Simulation summary

r2SCAN predicts that Ti3AsN [Cmcm] has a states at the Fermi level per eV per atom of its element (Ti 3d) of 0.65, a states at the Fermi level per eV per atom of its element (As 4s) of 0.007, a states at the Fermi level per eV per atom of its element (As 4p) of 0.080 and a states at the Fermi level per eV per atom of its element (N 2p) of 0.046.
r2SCAN gives Cu2O(AsO4) [#58] a log moment slope with log volume of 1.38 and a hydrostatic bulk modulus of 73.3 GPa.
vdW-DF-cx predicts that quaternary Heusler MnFeCoSi has a magnetic moment of 1.0 μB/atom. Experiment gives it a saturation moment per atom of 0.8825 μB (single crystal, 50 K, magnetometry).
HSE06 predicts that substitutional Sb next to an interstitial H atom (Sb_Ge–H_i) in germanium has a binding energy (positive if they attract) (Fermi level at the valence band's top) of -0.05 eV, a binding energy (positive if they attract) (Fermi level at mid-gap) of 0.70 eV, a binding energy (positive if they attract) (Fermi level at the conduction band's bottom) of 0.85 eV and a binding energy (positive if they attract) (between neutral defects) of 1.37 eV.
r2SCAN+rVV10 predicts that TcTeSe(211) surface [#216] has a surface energy of 0.9 J/m2.
r2SCAN+U predicts that Ca2Cu3O5 [#71] has an energy above hull of 52 meV/atom and a density of 5.17 g/cm³.
r2SCAN+U gives NaMn2Mo2O10H3 [#12] a formation energy of -1.9 eV/atom.
r2SCAN with HSE06 band edges predicts that the Ca self-interstitial (Ca_i) in Sr2CaO3 [#164] (at the allowed chemical potentials that minimize its formation energy) (remark: further charges may be stable) has a formation energy with Fermi level at valence band top (charge +2) of -2.60 eV.